[DFT-r2SCAN] orthorhombic intermetallic YVCo3 (Pmmn): volume = 15.3 Å³ per atom
[DFT-r2SCAN] rhombohedral lead titanium fluoride PbTiF6 (R-3m): volume = 13.2 Å³ per atom
[DFT-HSE06] hexagonal calcium molybdenum oxide Ca2Mo3O8 (P63mc): volume = 12.5 Å³ per atom
[r²SCAN+rVV10] 1T-nickel ditelluride (P-3m1): volume = 22.6 Å³ per atom; vs measured: volume = 22.94 Å³/atom (diffraction)
[DFT-r2SCAN] hexagonal iridium gold boride Ir3Au2B2 (P63/mmc): volume = 13.2 Å³ per atom
[r²SCAN+rVV10] monoclinic Ba5Nb2O9(O2) (C2/c): volume = 15.9 Å³ per atom
[rigid-ion Morse (force field)] BaSr3Zn4O8 (Pm): volume = 14.3 Å³ per atom
[r²SCAN+rVV10] MoNi3As3 (P63mc): volume = 14.4 Å³ per atom
[PET-OMat-S (machine-learned potential)] orthorhombic intermetallic LaZn2In (Pmma): volume = 22.8 Å³ per atom
[DFT-PBEsol] rhombohedral niobium gallium carbide (R3m): volume = 14.1 Å³ per atom
[DFT-r2SCAN] SrPtCuSb2 (P4/nmm): volume = 23.1 Å³ per atom
[MACE-MPA-0 (machine-learned potential)] monoclinic yttrium scandium sulfide YScS2 (Cm): volume = 20.0 Å³ per atom
[GFN1-xTB (tight binding)] PbSi6C (P3m1): volume = 20.2 Å³ per atom
[SevenNet-0+D3(BJ) (machine-learned potential)] tetragonal CsKH2I4 (I422): volume = 38.8 Å³ per atom
[DFT-HSE06] monoclinic MgCdAlSi2N5 (P21): volume = 11.0 Å³ per atom
[PET-MAD-S 1.6+D3(BJ) (machine-learned potential)] WMoS3Se (Pmc21): volume = 18.6 Å³ per atom
[DFT-r2SCAN] rhombohedral Hg2Zn2Se3Te (R3m): volume = 27.6 Å³ per atom
[DFT-r2SCAN] In2B2Al3As7 (R3m), -1% biaxial strain in the (0001) plane: volume = 21.5 Å³ per atom
[DFT-r2SCAN] orthorhombic barium tin oxide Ba3SnO (Imma): volume = 32.7 Å³ per atom; vs measured: Ba3SnO (Pm-3m): volume = 32.34 Å³/atom (diffraction)
[DFT-r2SCAN] monoclinic K3BrCl2F6 (C2/m): volume = 21.7 Å³ per atom
[DFT-r2SCAN] orthorhombic Sn2Pb2SSe2Te (Pmm2): volume = 30.0 Å³ per atom
[DFT-r2SCAN] orthorhombic YHfOF5 (Pmc21): volume = 11.7 Å³ per atom
[r²SCAN+U] monoclinic sodium cerium plutonium bromide Na2CePuBr8 (P2/m): volume = 34.7 Å³ per atom
[r²SCAN+U] cubic rubidium actinium plutonium oxide Rb2AcPuO6 (Fm-3m): volume = 17.9 Å³ per atom